{"compound": "tetragonal Ag2BeSnSe4", "space_group": "I-42m", "system": "Eu substitutional on Ag, in the growth that favours it most", "method": "r2SCAN+rVV10 with HSE06 band edges", "remark": "further charges may be stable", "formation energy with Fermi level at valence band top (charge +1) [eV]": 1.01}
{"compound": "orthorhombic Ti2Cu3Al", "space_group": "Cmmm", "system": "(0 1 0) slab, 19.0 Å film", "method": "r2SCAN", "magnetic moment [μB per atom]": 0.27}
{"compound": "NdPt2Ge2", "space_group": "I4/mmm", "method": "r2SCAN", "states at Fermi level with spin-orbit coupling [per eV per atom]": 0.51}
{"compound": "cubic Sc6Al2N", "space_group": "Fm-3m", "method": "r2SCAN", "site moments (Sc) [μB]": 0.06}
{"compound": "monoclinic Cu2Al2Se3S", "space_group": "C2", "system": "N substitutional on Se, site 4c at 0.25 0.73 0.75, in the growth that favours it most", "method": "r2SCAN with HSE06 band edges", "remark": "further charges may be stable", "formation energy with Fermi level at valence band top (charge 0) [eV]": 2.23, "formation energy with Fermi level at valence band top (charge -1) [eV]": 2.73}
{"compound": "triclinic NaP15", "space_group": "P-1", "method": "r2SCAN+rVV10", "elastic constant (C44) [GPa]": 8.3, "elastic constant (C55) [GPa]": 9.6, "elastic constant (C66) [GPa]": 33.7, "elastic constant (C14) [GPa]": -2.6, "elastic constant (C15) [GPa]": -6.3, "elastic constant (C16) [GPa]": 13.6}
{"compound": "CaGeO3 wollastonite", "system": "(0 1 -1) slab, outermost layer O, subsurface 2 O, from the bulk band edges", "method": "r2SCAN", "surface ionization energy [eV]": 7.43}
{"compound": "orthorhombic NaScHfO4", "space_group": "Pmc2_1", "method": "HSE06, on the structure from r2SCAN", "electronic permittivity in HSE06": 3.64}
{"compound": "trigonal ThPaNi2As2", "space_group": "P-3m1", "method": "r2SCAN", "colour CIELAB (L*)": 74, "colour CIELAB (a*)": -4, "colour CIELAB (b*)": 3, "colour CIELAB (C*)": 5}
{"compound": "monoclinic Li4NiCo3(PO4)4", "space_group": "Pm", "method": "r2SCAN+U", "Curie temperature [K]": 24, "mean field temperature [K]": 34, "Curie Weiss temperature [K]": -31, "magnon bandwidth [meV]": 8.9}
{"compound": "TiO2(110) [P4_2/mnm]/ZrO2(100) [P4_2/nmc] stack", "method": "r2SCAN+rVV10 with HSE06 band edges", "valence offset (film less substrate) [eV]": 0.64, "conduction offset (film less substrate) [eV]": -1.68}
{"compound": "FeSc3O6", "space_group": "C2/c", "method": "r2SCAN+U", "volume [Å³ per atom]": 11.5}
{"compound": "orthorhombic BaZnO2", "space_group": "Cmcm", "system": "(1 0 0) slab, outermost layer BaZnO2, subsurface BaZnO2, from the bulk band edges", "method": "HSE06", "surface ionization energy [eV]": 4.93}
{"compound": "Ti7MnGe4", "space_group": "C2/m", "system": "-0.8% biaxial strain in the (001) plane", "method": "PBEsol", "lowest optical phonon at the zone centre (negative if imaginary) [cm⁻¹]": 41.91}
{"compound": "cubic Ra2CoMoO6", "space_group": "Fm-3m", "method": "r2SCAN+U", "volume [Å³ per atom]": 13.9}
{"compound": "cubic CsRb3O2", "space_group": "Pn-3m", "method": "r2SCAN+rVV10 shifted to the HSE06 gap", "refractive index at long wavelengths": 1.85, "electronic permittivity": 3.42, "refractive index at 589 nm": 1.93, "onset of direct absorption at 1 per μm [eV]": 3.47, "theoretical onset above band gap [eV]": 0.79, "onset of direct absorption at 10 per μm [eV]": 3.75}
{"compound": "elpasolite-type (NH4)2NaInF6", "method": "r2SCAN", "bulk over shear modulus": 2.12, "longitudinal sound speed [km/s]": 5.21, "transverse sound speed [km/s]": 2.80, "mean sound speed [km/s]": 3.13, "Debye temperature [K]": 452, "minimum lattice thermal conductivity [W/(m K)]": 1.4}
{"compound": "Ac2Sc2Si2C", "space_group": "I4/mmm", "method": "r2SCAN", "nearest neighbours (Sc–C) [Å]": 2.27, "nearest neighbours (Ac–C) [Å]": 2.72, "nearest neighbours (Sc–Si) [Å]": 3.00}
{"compound": "hexagonal BaFe4O7", "space_group": "P6_3/m", "method": "HSE06", "remark": "not the ground state", "volume [Å³ per atom]": 13.4, "experimental value": "volume = 13.27 Å³/atom (diffraction)"}
{"compound": "trigonal PbInPuCl6", "space_group": "P-31c", "method": "r2SCAN+U", "magnetic moment [μB per atom]": 0.56}
{"compound": "amorphous niobium lanthanum bismuth silicon oxide (Nb₀.₆₅La₀.₁₈Bi₀.₁₂Si₀.₀₅O₂.₁₇₅)", "method": "r2SCAN+rVV10", "remark": "a learned potential made the glass", "harmonic heat capacity (100 K) [J/(g K)]": 0.181, "harmonic heat capacity (150 K) [J/(g K)]": 0.263, "harmonic heat capacity (200 K) [J/(g K)]": 0.325, "harmonic heat capacity (250 K) [J/(g K)]": 0.372, "harmonic heat capacity (300 K) [J/(g K)]": 0.406, "harmonic heat capacity (400 K) [J/(g K)]": 0.452}
{"compound": "orthorhombic YTaON2", "space_group": "Pnma", "method": "r2SCAN", "formation energy [eV per atom]": -2.20}
{"compound": "orthorhombic Sr3Ca4Sn3N2", "space_group": "Cmmm", "method": "r2SCAN", "reflectance (450 nm) [%]": 41, "reflectance (550 nm) [%]": 39, "reflectance (633 nm) [%]": 41, "reflectance (650 nm) [%]": 40}
{"compound": "monoclinic NaBiB2O5", "space_group": "C2", "method": "r2SCAN", "energy above hull [meV/atom]": 70, "cohesive energy [eV/atom]": 5.45, "density [g/cm³]": 4.58, "formation energy with spin-orbit coupling [eV/atom]": -2.069}
{"compound": "Ti3FeAl3Si2", "space_group": "P31m", "system": "neutral Si vacancy, 27-atom cell", "method": "r2SCAN", "mean outward shift of the defect site's first shell of neighbours [Å]": -0.021, "largest shift of a host atom [Å]": 0.191}
{"compound": "tetragonal Ba2CaCr2O6", "space_group": "I4/mmm", "method": "HSE06", "sizes of the largest moments within atomic spheres (Cr) [μB]": 2.36}
{"compound": "cubic V2MnRu", "space_group": "Fm-3m", "method": "r2SCAN", "unscreened plasma energy of free electrons [eV]": 4.59, "lowest plasmon [eV]": 10.57, "sunlight absorbed by an opaque piece [%]": 38, "daylight through a 10 nm film [%]": 16, "mean interband ε2 from 800 to 2500 nm": 54}
{"compound": "tetragonal Ga2GeS", "space_group": "I-42d", "system": "electrons in the conduction band", "method": "HSE06+SOC", "highest power factor over relaxation time (with a coefficient of at least 100 microvolt per K, 300 K) [×10¹⁰ W/(m K² s)]": 1.2}
{"compound": "monoclinic TiCl3", "space_group": "C2/m", "method": "r2SCAN+U+rVV10 shifted to the HSE06 gap", "refractive index at 589 nm (at 25° from c)": 1.92, "refractive index at 589 nm (along b)": 1.98, "refractive index at 589 nm (at 25° from a)": 2.10, "experimental value": "TiCl3 (P63/mcm): refractive index = 1.85 (at 700 nm, optical interference during film growth)"}
{"compound": "tetragonal ErCoIn5", "space_group": "P4/mmm", "method": "r2SCAN", "mean Bader basin volume (Er) [Å³]": 17.2, "mean Bader basin volume (Co) [Å³]": 15.6, "mean Bader basin volume (In) [Å³]": 23.8}
{"compound": "BaCu2GeS4", "space_group": "P3121", "system": "at 2 GPa", "method": "PBEsol", "theoretical smallest direct gap [eV]": 1.189, "experimental value": "BaCu2GeS4 (P3121) at ambient pressure: band gap = 2.49 eV (UV-vis diffuse reflectance)"}
{"compound": "triclinic CsC2N7O6", "space_group": "P-1", "method": "r2SCAN", "elastic constant (C45) [GPa]": -0.6, "elastic constant (C46) [GPa]": 0.1, "elastic constant (C56) [GPa]": -0.4}